1. Ba3 O8 V2 [R-3m, rhombohedral], -0.75% [1-100] uniaxial strain: r²SCAN+D3(BJ)-ATM+SOC volume 15.7 Å³/atom; vs expt.: unstrained Ba3 O8 V2 (R-3m): volume = 15.88 Å³/atom (diffraction)
2. Li1 Th1 Tl2 [Fm-3m, cubic]: BEEF-vdW volume 27.3 Å³/atom
3. As2 B5 N3 [Imm2, orthorhombic]: GFN1-xTB (tight binding) volume 8.6 Å³/atom
4. Al1 In4 P4 Sb1 [R3m, rhombohedral]: GFN1-xTB (tight binding) volume 26.4 Å³/atom
5. Al1 In1 Mg1 S1 Se3 [P1, triclinic]: PET-OMAD-S (machine-learned potential) volume 25.9 Å³/atom
6. Ge1 Mg2 O6 Ti1 [Amm2, orthorhombic], 2:2 superlattice: SevenNet-0 (machine-learned potential) volume 9.7 Å³/atom
7. Tl5GaCl6 [C2/m]: r²SCAN+rVV10 volume 31.2 Å³/atom
8. C5H13Cl3N2Zn [P2_1, monoclinic], under 2 GPa pressure: r²SCAN+D3(BJ) volume 9.7 Å³/atom; vs expt.: C5H13Cl3N2Zn (P21) at ambient pressure: volume = 11.21 Å³/atom (293 K, diffraction)